formula  symmetry  case  method  remark  result  experiment
YPSe₃S(010)  P1̄  outermost layer half a plane of S, subsurface Y, from the bulk band edges  r²SCAN+rVV10  -  surface electron affinity 4.6 eV  -
TaRhSr₄O₈(010)  Cmmm  outermost layer 2 O, subsurface 2 Sr, from the bulk band edges  HSE06  -  surface electron affinity 0.3 eV  -
tetragonal perovskite TiSnO3  P4mm  (100) surface, ending in half a plane of SnO over TiO2, from the bulk band edges  HSE06  -  surface electron affinity 2.8 eV  -
Cu2MgGeSe4  I-42m  (101) surface, ending in half a plane of Mg over Se, from the bulk band edges  HSE06  -  surface electron affinity 4.8 eV  -
Tl₂Se₅  -  slab model of the (010) surface, ~12 Å thick  GGA-PBEsol  -  electron affinity 4.5 eV  -
alpha-MnSO₄(110)  -  outermost layer half a plane of Mn, subsurface O, from the bulk band edges  r²SCAN+U  -  surface electron affinity 1.7 eV  -
PtSr₈Si₂O₁₄(201̄)  C2  outermost layer O, subsurface SiO, from the bulk band edges  r²SCAN  -  surface electron affinity 2.3 eV  -
Ge₂STe  -  free-standing 2D crystal  r²SCAN  doubtful  electron affinity 3.5 eV  -
AlLiSe₂(010)  Pna2₁  film thickness 4.1 Å  MGGAC  -  surface electron affinity 2.4 eV  -
AlCoCl₆  -  free-standing 2D crystal  HSE06  -  electron affinity 4.9 eV  -
Gd(SO4)(OH)  P21/c  (10-2) surface, ending in O over O and H, from the bulk band edges  r²SCAN  -  surface electron affinity 3.2 eV  -
AgCuCdGeSe4  I-4  (103) surface, ending in Ag over Se, from the bulk band edges  r²SCAN+rVV10  -  surface electron affinity 5.0 eV  -
Li₄SeO₅(110)  C2/c  outermost layer Li, subsurface O, from the bulk band edges  HSE06  -  surface electron affinity 2.1 eV  -
AgCuIn2S4  I-42m  (103) surface, ending in half a plane of Ag over S, from the bulk band edges  r²SCAN  -  surface electron affinity 5.0 eV  -
ScSe2  -  (001) film, about 10 Å thick  GGA-PBEsol  -  electron affinity 4.3 eV  -
Y₂Se₃(010)  C2/c  film thickness 12.0 Å  WC  -  surface electron affinity 3.6 eV  -
IrPTe(001)  P2₁/c  film thickness 9.1 Å  HSE06  -  surface electron affinity 4.5 eV  -
YScO3  Pnma  (121) surface, ending in O over 2 O, O and O, from the bulk band edges  r²SCAN  -  surface electron affinity 1.7 eV  -
K3O(NO2)  I4cm  (100) surface, ending in K over O, from the bulk band edges  HSE06  -  surface electron affinity 1.1 eV  -
Cd₂MgO₃(100)  Cmc2₁  outermost layer Cd, subsurface O, from the bulk band edges  HSE06  -  surface electron affinity 4.4 eV  -
orthorhombic TlO₄Cl(100)  -  film thickness 9.3 Å  LDA  -  surface electron affinity 2.9 eV  -
GeSe  R3̄m  free-standing 2D crystal, 3-layer stack  LDA  doubtful  surface electron affinity 3.6 eV  GeSe (Pnma): surface electron affinity 4.27 eV (ionisation energy less the band gap)
HgAg₂SiTe₄(001)  I4̄2m  outermost layer half a plane of Ag, subsurface 2 Te, from the bulk band edges  r²SCAN+rVV10  -  surface electron affinity 4.5 eV  -
ZrIn₂Cl₆(001)  C2/m  film thickness 22.9 Å  HSE06  doubtful: the cell may not be fully relaxed  surface electron affinity 3.8 eV  -
PdPt₃S₈  R3̄m  free-standing 2D crystal, 1L  r²SCAN+D3(BJ)  -  surface electron affinity 5.2 eV  -
TiZnN₂(110)  I4̄2d  outermost layer TiZnN2, subsurface TiZnN2, from the bulk band edges  HSE06  -  surface electron affinity 2.5 eV  -
LaTlSeTe  R3m  (11-20) surface, 6.7 Å film  MVS  -  surface electron affinity 3.1 eV  -
Al₂SrS₄(011)  Cccm  outermost layer 2 S, subsurface Al, from the bulk band edges  r²SCAN  -  surface electron affinity 2.6 eV  -
PbK₂SSe(010)  P2₁/m  film thickness 10.8 Å  HISS  -  surface electron affinity 2.3 eV  -
InTe  -  free-standing 2D crystal  HSE06@PBE  -  electron affinity 3.7 eV  -
orthorhombic AlLuO₃(001)  -  film thickness 10.2 Å  r²SCAN  -  surface electron affinity 2.4 eV  -
Ag2HgGeS2Te2  Fmm2  (110) surface, 15.0 Å film  LDA  -  surface electron affinity 4.7 eV  -